First-principles data

Q: What does r2SCAN+U give for lithium chromium vanadium oxide (Li₂CrVO₄) (C2/m)?
A: The V/N is 8.8 Å3/atom.

Task: estimate the r²SCAN result for lithium hydride (Li₄H) (R3̄m).
Answer: V/N 15.2 Å3/atom

Task: estimate the GGA-PBEsol result for cubic AlP (at a pressure of 6 GPa).
Answer: V/N 19.2 Å3/atom

Task: estimate the r²SCAN result for cobalt phosphide (Co₂P) (Fm3̄m).
Answer: V/N 11.1 Å3/atom
Experiment gives Co2P (Pnma) a volume of 10.92 Å³/atom (diffraction).

Q: What does GGA-PBEsol give for TlTa(BO3)2 (R-3)?
A: The V/N is 13.1 Å3/atom.

Q: What does r²SCAN give for Li₃IBr₂ (P3̄m1)?
A: The V/N is 22.8 Å3/atom.

Task: estimate the r2SCAN+rVV10 result for VSbO₄ (P2₁/m).
Answer: V/N 15.2 Å3/atom

Q: What does r²SCAN give for intermetallic TiNbMo₂ (Fm3̄m)?
A: The V/N is 16.2 Å3/atom.

Q: What does r2SCAN+rVV10 give for platinum scandium chloride (PtSc₆Cl₁₀) (C2/m)?
A: The V/N is 22.9 Å3/atom.

Q: What does r²SCAN give for intermetallic ZrPt₂Cu (Pmmn)?
A: The V/N is 15.7 Å3/atom.

Q: What does r²SCAN give for Ca₂MgPN (Ima2)?
A: The V/N is 18.6 Å3/atom.

Task: estimate the r2SCAN+rVV10 result for Rb₃BAs₂ (C2/c).
Answer: V/N 33.9 Å3/atom
In experiments on Rb3BAs2 (C2/c), the volume is 34.62 Å³/atom (diffraction).